Computed values

When C3H6CrN2O6 in P21/m, No. 11 (biaxially strained by -0.75% in the (001) plane) is calculated with r²SCAN+rVV10, the a-axis lattice constant is 7.429 Å, the b is 6.301 Å, the lattice parameter c is 8.157 Å, the crystal density is 2.046 g/cm³, the mean NN distance is 1.194 Å and the smallest first-neighbour distance of chromium is 1.561 Å.
When Al3BN2P2 in P-4m2, No. 115 (biaxially strained by +2.4% in the (001) plane) is calculated with HSE, the a-axis lattice constant is 3.397 Å, the lattice parameter c is 9.071 Å, the crystal density is 2.882 g/cm³, the mean NN distance is 1.972 Å, the smallest first-neighbour distance of aluminum is 1.937 Å and the largest Al–ligand distance in the first coordination shell is 1.959 Å.
In the lab, Sc3In (P63/mmc) shows a = 6.421, c = 5.183 Å (diffraction). We ran GGA-PBEsol on hexagonal Sc3In in P63/mmc and found that its a-axis lattice constant is 6.332 Å and its lattice parameter c is 5.141 Å.
Measurements on ThS (Fm-3m) find a = 5.685 Å (NaCl type, 298 K). We ran HSE on NaCl-type thorium monosulphide and found that its a-axis lattice constant is 5.686 Å.